Simulation summary

Compound & Space group & System & measured & Theory & Remark & Result \\
\hline
GaRhTh & P-62m & - & - & r²SCAN & - & ρ(300 K) for 8 nm × 8 nm wire from r2SCAN 49.1 μΩ-cm \\
K$_{2}$S & Pnma & - & - & r2SCAN+rVV10 with independent particles and HSE06's gap, at 589 nm & - & refractive-index anisotropy Δn at 589 nm (when below the direct energy gap) 0.020; n at 589 nm (for ħω < direct E$_{g}$) 1.90 \\
MoP & P-6m2 & - & - & LAK & - & density of states N(E) averaged over approximately E$_{F}$ ± 0.2 eV 0.373 states/eV per atom; mean Fermi speed 6.302 10⁵ m/s \\
PbTlPd & Fmmm & (010) surface plane & - & r²SCAN & - & γ$_{surf}$ 0.49 J/m² \\
Be11C4N2 & P3m1 & - & - & r2SCAN+rVV10 & - & mass density 2.52 g/cm³; ΔE vs. competing phases 61 meV/atom; cohesive energy (E$_{coh}$) 5.41 eV/atom \\
AlAgLi$_{2}$ & F-43m & - & - & PET-OMAD-S (machine-learned potential) & - & longitudinal sound velocity v$_{l}$ (polycrystalline) 4.644 km s⁻¹; transverse sound velocity v$_{t}$ of the polycrystalline aggregate 2.555 km s⁻¹; elastic Debye temperature θ$_{D}$ 342.8 K \\
ZnCa$_{2}$N$_{2}$ & I4/mmm & - & optical gap 1.6 eV (roughly, an indirect gap, at 300 K, by diffuse reflectance, on a polycrystal) & r2SCANh & - & theoretical electronic band gap 1.62 eV \\
cristobalite-type BPO$_{4}$ & - & neutral boron-on-phosphorus antisite defect (BP), 30-atom cell & - & LDA & - & theoretical largest spacing between adjacent energy levels near the Fermi level 6.351 eV; theoretical highest occupied to lowest unoccupied eigenvalue gap 0.798 eV \\
AgAuF6 & Ia-3 & - & - & HSE06 & - & theoretical minimum direct band gap 1.98 eV; theoretical energy gap including spin-orbit interaction 1.78 eV \\
ZnCdTe$_{2}$ & R3m & - & - & MACE-MPA-0 (machine-learned potential) & - & average volume per atom 33.2 Å3/atom \\
NiLiGe$_{2}$ & Pbam & - & - & r²SCAN & - & mass density 6.17 g/cm³; ΔE vs. competing phases 41 meV/atom; cohesive energy (E$_{coh}$) 3.74 eV/atom; density of states at the Fermi energy 0.27 per eV per atom \\
CuNi$_{3}$N & Pm-3m & - & - & PBE & - & modulus of rigidity 66 GPa; elastic modulus 179 GPa \\
IrTlCs$_{2}$Br$_{6}$ & Fm-3m & - & - & r²SCAN & - & average volume per atom 35.4 Å3/atom \\
PSCl$_{3}$ & P6$_{3}$mc & - & - & r2SCAN+D4 & - & E$_{f}$ -0.73 eV/atom \\
YCuGeH & P-3m1 & - & - & r²SCAN & - & average volume per atom 14.7 Å3/atom \\
NaCl-type YSb & - & - & - & BLYP & without LO-TO splitting & highest optical phonon frequency at Γ 139 1/cm \\
Heusler VFe$_{2}$Si & - & - & - & r²SCAN & - & total magnetic moment per atom 0.00 μB/atom \\
TbWC2 & Pnma & - & - & r²SCAN & - & mass density 11.62 g/cm³; ΔE vs. competing phases 8 meV/atom; density of states at the Fermi energy 0.28 per eV per atom \\
Ge$_{2}$Si & I4$_{1}$/amd & +3% biaxial strain in the (001) plane & - & PBEsol & - & E$_{strain}$ 16.20 meV/atom; mean in-plane stress (negative in compression) 3.790 GPa \\
LiAlAsCl7 & P63mc & - & - & r2SCAN+D4 & - & theoretical minimum direct band gap 4.38 eV \\
CaGe2 & P63mc & - & - & r²SCAN & - & E$_{f}$ -0.56 eV/atom \\
Zr2CSb & P63/mmc & wavelength: 450, thickness: 10 & - & PBEsol, for the best-conducting or the mean polarisation & - & lowest plasmon energy ħω_p (highest-conductivity or averaged polarization) 17.89 eV \\
InGaNSb & R3m & - & - & r²SCAN & doubtful & mean Fermi speed 10.72 10⁵ m/s \\
ThCO & C2/m & - & - & PBE & - & theoretical electronic band gap 0.00 eV \\